First-principles data

According to r2SCAN meta-GGA, Sc2MoO6 (P42/mnm) has a depth of the electron polaron state below the conduction band minimum of 1.28 eV, a stabilization energy due to electron self-trapping of 0.51 eV and an EST (electron localised on a metal or metalloid) of 0.51 eV.
At the r2SCAN+rVV10 and r2SCAN level, W2MoTe4Se2 (P3m1) shows a vibrational frequency with the highest IR intensity of 242 cm-1, an integrated intensity of the strongest infrared absorption band of 286 km/mol, a sum of infrared (IR) band intensities of 452 km/mol and a highest polar longitudinal optical phonon frequency of 296 cm-1.
According to rev-vdW-DF2, LiMgPtP (F-43m) has a N(E) within ~0.2 eV of EF of 0.137 states/eV per atom.
According to r2SCAN+rVV10, YZnCl5 (C2/c) has a mean atomic volume of 26 Å3/atom.
At the HSE06 hybrid DFT level, RbCuIrCl6 (C2) shows a maximum magnitude of the atomic-sphere moment μ(Cu) of 0.68 μB.
At the r2SCAN meta-GGA level, MgRuSb (P4/nmm) shows a mean atomic volume of 20 Å3/atom.
According to r2SCAN meta-GGA, GaPuF6 (R-3m) has a formation energy of -3.5 eV atom⁻¹.
According to r2SCAN meta-GGA, Ag2CuRhF6 (P21/c) has an elastic stiffness constant C44 of 13.2 GPa, an elastic stiffness constant C55 of 13.9 GPa, an elastic stiffness constant C66 of 10.3 GPa, an elastic stiffness constant C15 of 0.6 GPa, an elastic stiffness constant C25 of -0.1 GPa and an elastic stiffness constant C35 of 0.5 GPa.
At the r2SCAN meta-GGA level, Y3Fe (Pnma) shows a Drude plasma energy ħΩ_p of 1.16 eV, an rms band velocity at the Fermi level of 1.25 ×10⁵ m/s, an electrical resistivity times electron MFP of 49.9 ×10⁻¹⁶ Ω m², a ħω_p,min of 1.08 eV, a maximum plasma frequency of 1.26 eV and a product of resistivity and electron mean free path along the most favourable axis of 41.3 ×10⁻¹⁶ Ω m².
According to r2SCAN+U, Na2InPuI6 (R3) has a magnetic polarization J of 0.14 T.
At the r2SCAN0+SOC level, PbB2SnO6 (R-3) (under uniaxial strain of +3% in the [0001] direction) shows a theoretical minimum direct energy gap of 6.239 eV.
At the r2SCAN meta-GGA level, BaCaCuSi3 (Fmmm) shows a spectral reflectance R(λ) at 450 nm of 41 %, a spectral reflectance R(λ) at 550 nm of 41 %, a spectral reflectance R(λ) at 633 nm of 36 % and a spectral reflectance R(λ) at 650 nm of 36 %.
According to DFT (PBEsol), EuCoGe3 (I4mm) has a mean atomic volume of 18 Å3/atom.
According to r2SCAN meta-GGA, InMo2O7F (P2/c) has an a-axis hole mass mh,a of 0.98 mₑ and an effective hole mass along the crystallographic c axis of 4.8 mₑ.
At the r2SCAN meta-GGA level, Ti2MnSi3 (P63/mmc) shows an EFG tensor eigenvalue Vzz for Ti of -0.79 ×10²¹ V/m², a Ti-site field-gradient asymmetry parameter of 0.24, an abs(CQ) for Ti of 4.72 MHz, a max. NQR freq. (Ti) of 1.01 MHz, an EFG tensor eigenvalue Vzz for Mn of -1.64 ×10²¹ V/m² and a Mn-site field-gradient asymmetry parameter of 0.19.
At the DFT (PBEsol) level, TaSi3C4 (Amm2) (P = 3 GPa) shows a N(E) within ~0.2 eV of EF of 0.265 states/eV per atom.
According to HSE06 hybrid DFT, the (110) facet of Ba2Cu3VS6 (C2/c) (top layer S, then S and Ba, from the bulk band edges) has a surface EA of 3.9 eV.
According to r2SCAN meta-GGA, NiP4 (P21/c) has an unscreened free-electron (Drude) plasma energy of 4.12 eV, a smallest principal value of unscreened ħω_p of 3.17 eV, a solar absorptance of an opaque sample of 52 %, a T_vis of a 10 nm film of 39 %, a spectral width of the indefinite-permittivity range of 0.00 eV and a ⟨ε2^inter⟩ (800–2500 nm) of 21.
At the r2SCAN meta-GGA level, La8Ti2Nb2W12O51 (P-3) (wavelength: 633, thickness: 10) shows a smallest eigenvalue of the plasma frequency tensor of 0.05 eV, an ωp,mid/ωp,max (principal values) of 1, a spectral width of the transparent region above the lowest plasmon frequency of 1.77 eV, a R(633 nm) of 22 %, a Q_LSP (−ε′/ε″) at 633 nm of 0.16 and a L* value of 27.
According to r2SCAN meta-GGA, BaAu2Ga (Pmmn) has a formation energy of -0.6 eV atom⁻¹.
At the r2SCAN+U+rVV10 level, NiO (P63/mmc) shows a mean atomic volume of 9 Å3/atom. Measurements on NiO (Fm-3m) find a volume of 9.12 Å³/atom (diffraction).
According to r2SCAN+rVV10 with HSE06 band edges, R-3m RbLaO2(0001) on P63/mmc K3Bi(10-10) has a valence band offset (RbLaO2 relative to K3Bi) of -1.38 eV and a conduction band offset (RbLaO2 relative to K3Bi) of 3.20 eV.
At the r2SCAN+rVV10 level, rhombohedral RbSmO2(0001) on trigonal MgI2(0001) shows an ideal work of separation of 0.124 J m⁻², a shortest interatomic distance across the interface of 3.79 Å and an interfacial dipole energy of -0.900 eV.
According to HSE06 hybrid DFT, BeCd3S4 (P-43m) (+0.5% biaxial strain in the (001) plane) has a theoretical minimum direct energy gap of 2.758 eV.